Calculated properties

With r2SCAN+U, we obtain for Li6CrCl8 (I4/mmm) a magnetization M of 0.27 μB per atom.

With r2SCAN meta-GGA, we obtain for tetragonal AgHfSc<sub>4</sub> (P4/mmm) a N(E<sub>F</sub>) with SOC of 1.19 per eV per atom.

With r2SCAN meta-GGA, we obtain for trigonal HgO<sub>6</sub>Ru<sub>2</sub> (P-31m) an energy above hull (E<sub>hull</sub>) of 36 meV per atom, a cohesive energy E<sub>c</sub> of 4.24 eV/atom, a mass density of 7.41 g/cc and a ΔE<sub>f</sub> with SOC of -0.888 eV/atom.

With r2SCAN+D3(BJ)-ATM, we obtain for monoclinic FO<sub>3</sub>SeY (P2<sub>1</sub>/m) (ε_[100] = -0.75%, uniaxial) a computed E<sub>g</sub>^dir of 4.496 eV.

Calculations on a nearest-neighbor N<sub>P</sub>–Zn<sub>Ga</sub> pair in cubic GaP with HSE06 hybrid DFT yield a pair binding energy (Fermi level at the valence band maximum, positive = bound) of 0.20 eV, a pair binding energy (Fermi level in the middle of the gap, positive = bound) of 0.20 eV, a pair binding energy (Fermi level at the conduction band minimum, positive = bound) of 0.20 eV and a pair binding energy (neutral pair from neutral constituents, positive = bound) of 0.20 eV.

With r2SCAN+rVV10, we obtain for orthorhombic perovskite-structured NaTaO<sub>3</sub> (120) with a Ni (111) overlayer (remark: this method failed a lab check: a work of adhesion's change between two substrates) a work of separation of 1.11 J m-2, a W<sub>ad</sub> (capped at 2γ_metal) of 1.11 J m-2 and an equilibrium contact angle of 123 °.

Calculations on the (001) surface of ScNbGe (I4/mmm) (14.8 Å film) with DFT (PBEsol) yield a computed bandgap of 0.00 eV.

With r2SCAN shifted to the HSE06 gap + spin-orbit coupling, we obtain for monoclinic F<sub>7</sub>H<sub>8</sub>N<sub>2</sub>Pa (P2<sub>1</sub>/c) an a-axis refractive index at 589 nm of 1.55, a n (E ∥ c, λ = 589 nm) of 1.57 and a RI at 589 nm (along b) of 1.58.

Calculations on tetragonal InLa<sub>2</sub>O<sub>2</sub> (I4/mmm) (+1.6% (001) biaxial strain) with r2SCAN meta-GGA (remark: doubtful: the average over energy may be far from the value at the Fermi level itself, and can even change the other way) yield an average DOS within approximately ±0.2 eV of the Fermi level of 0.978 states/eV per atom.

With DFT (PBEsol), we obtain for hexagonal MgNSc<sub>2</sub> (P6<sub>3</sub>/mmc) (-1.5% (0001) biaxial strain) an average DOS within approximately ±0.2 eV of the Fermi level of 0.966 states/eV per atom, a total energy per atom referenced to zero strain of 5.891 meV per atom and an average in-plane normal stress (+ tensile, − compressive) of -3.545 GPa.

With r2SCAN meta-GGA, we obtain for tetragonal As<sub>2</sub>BaFe<sub>2</sub> (I4/mmm) a color coordinate L* of 72, a CIE a* of -1, a CIE b* of 4 and a chroma C* of 4.

With vdW-DF-cx, we obtain for monoclinic NbSe<sub>3</sub> (P2<sub>1</sub>/m) a ΔE<sub>f</sub> of -0.72 eV/atom.

With r2SCAN+rVV10 with HSE06 band edges, we obtain for P2/c ScNbO4(010) on P2/c InTaO4(010) a valence band offset E<sub>v</sub>(ScNbO<sub>4</sub>) − E<sub>v</sub>(InTaO<sub>4</sub>) of 0.0984 eV and a conduction band offset E<sub>c</sub>(ScNbO<sub>4</sub>) − E<sub>c</sub>(InTaO<sub>4</sub>) of -0.125 eV.

With r2SCAN+rVV10, we obtain for tetragonal Bi<sub>3</sub>CoN<sub>3</sub>Sr<sub>8</sub>(1 0 2) surface (P4/mmm) a specific surface energy of 0.88 J m-2.

With rigid-ion Morse (force field), we obtain for hexagonal O<sub>2</sub>Sn (P6<sub>2</sub>22) a mean atomic volume of 24.0 A^3/atom. In the lab, O2Sn (P42/mnm) shows a volume of 11.92 Å³/atom (diffraction).

With r2SCAN meta-GGA, we obtain for K2Pd(SCN)4 (P21/c) a DOS effective mass m<sub>d</sub>* of the conduction band of 10 m_0, an effective conduction band density of states (300 K) of 8.4e+20 per cm³, an energy difference between the first and second conduction bands of 0.00 eV, a m<sub>h</sub>* of 17 m_0, a density of states effective mass of holes of 13 m_0 and a 300 K effective density of valence-band states N<sub>V</sub> of 1.2e+21 per cm³.

Calculations on rhombohedral La<sub>3</sub>O<sub>14</sub>Ti<sub>4</sub>Y (R-3m) with r2SCAN meta-GGA yield a conduction-band effective mass of 1.30 m_0.

Calculations on CaRh3GaSi (P-6m2) with r2SCAN meta-GGA yield a mean atomic volume of 16.6 A^3/atom.

Calculations on CaTi(PO4)2 (C2/c) with r2SCAN meta-GGA yield a centre of the most intense infrared absorption band of 916 cm⁻¹, an infrared intensity I<sub>IR</sub> of the strongest IR-active phonon of 2751 km/mol, a total integrated IR intensity of 14201 km/mol and a maximum polar-mode LO frequency ω<sub>LO</sub> of 1208 cm⁻¹.

With r2SCAN+rVV10, we obtain for monoclinic CaPdSr (P2<sub>1</sub>/m) a spin polarisation at the Fermi level of 1 %.

Calculations on orthorhombic ordered ScRh<sub>2</sub>Ge<sub>0.5</sub>Si<sub>0.5</sub> (Amm2) with r2SCAN meta-GGA yield a zz component of the Ge electric-field-gradient tensor in its principal axis system of 9.41 ×10²¹ V/m², an EFG asymmetry parameter η at the Ge site of 0.27, a magnitude of the Ge quadrupole coupling constant of 44.6 MHz, a highest-frequency Ge NQR line of 7.39 MHz, a zz component of the Si electric-field-gradient tensor in its principal axis system of 2.85 ×10²¹ V/m² and an EFG asymmetry parameter η at the Si site of 0.49.

Calculations on tetragonal ordered Mg<sub>0.2</sub>Cd<sub>0.8</sub>Se (I-4) with PET-OMAD-S (machine-learned potential) yield a minimum optical phonon frequency ω<sub>min</sub> at the Γ point (imaginary modes negative) of 44.96 cm⁻¹.

Calculations on tetragonal YMn₂Si₂C (P4/mmm) with r2SCAN meta-GGA yield a mean Bader atomic volume of yttrium of 14.2 Å3, a mean Bader atomic volume of manganese of 10.5 Å3, a mean Bader atomic volume of silicon of 18.1 Å3 and a mean Bader atomic volume of carbon of 11.1 Å3.

With r2SCAN meta-GGA, we obtain for rhombohedral ordered Rb<sub>0.5</sub>K<sub>0.5</sub>Ba<sub>0.5</sub>Sr<sub>0.5</sub>I<sub>3</sub> (R3) a mean atomic volume of 51.9 A^3/atom.

Calculations on Ba3AsPS8 (P3m1) with DFT-LDA yield a ΔE<sub>f</sub> of -1.30 eV/atom.

Calculations on a v<sub>Bi</sub> center in monoclinic Bi<sub>2</sub>Te<sub>3</sub> (C2/m) (4i position, fractional coordinates 0.02, 0, 0.29) with r2SCAN+rVV10 with HSE06 band edges yield a zero-phonon line for electron capture in charge state 0 of 0.29 eV, an E<sub>rel</sub> (e⁻ capture at q = 0) of 0.37 eV, an average phonon energy for electron capture in charge state 0 of 5 meV, a lower-bound Huang-Rhys factor for capture of an electron by the defect with charge 0 of 71.6 and a classical barrier for electron capture by multiphonon emission at a center of charge 0 of 0.00 eV.

With r2SCAN meta-GGA, we obtain for tetragonal Ag<sub>2</sub>EuF<sub>2</sub>S<sub>2</sub>Sr (P4mm) a color coordinate L* of 49, a CIE a* of -1, a CIE b* of -2 and a chroma C* of 3.

With r2SCAN meta-GGA, we obtain for V2WRu5 (Pbam) a mean Bader atomic volume of vanadium of 9.2 Å3, a mean Bader atomic volume of tungsten of 13.2 Å3 and a mean Bader atomic volume of ruthenium of 16.1 Å3.

With r2SCAN+rVV10, we obtain for AgTaO3 (C2/m) a mean atomic volume of 13.9 A^3/atom. When AgTaO3 (R3c) is measured, the volume is 12.10 Å³/atom (diffraction).

With HSE06 + spin-orbit coupling, we obtain for valence-band holes in tetragonal Ag<sub>2</sub>GeMgSe<sub>4</sub> (I-4) a S at carrier concentration 1e+18 cm⁻³ and T = 900 K of 728 μV K⁻¹, a S at carrier concentration 1e+19 cm⁻³ and T = 900 K of 531 μV K⁻¹, a S at carrier concentration 1e+20 cm⁻³ and T = 900 K of 337 μV K⁻¹ and a S at carrier concentration 1e+21 cm⁻³ and T = 900 K of 164 μV K⁻¹.

Calculations on tetragonal Cu<sub>2</sub>NiSn (P4/mmm) with MACE-MPA-0 (machine-learned potential) yield a polycrystalline shear modulus in the Voigt-Reuss-Hill approximation of 46.30 GPa, a modulus of elasticity (Hill average) of 123.8 GPa, a single-crystal elastic constant C11 of 165.4 GPa, a single-crystal elastic constant C12 of 115.6 GPa, a single-crystal elastic constant C13 of 98.19 GPa and a single-crystal elastic constant C33 of 186.4 GPa.

Calculations on rhombohedral ordered GaP<sub>0.2</sub>As<sub>0.4</sub>Sb<sub>0.4</sub> (R3m) (lattice fixed to that of In<sub>5</sub>PAs<sub>2</sub>Sb<sub>2</sub>) with rev-vdW-DF2 yield a computed bandgap of 0.00 eV.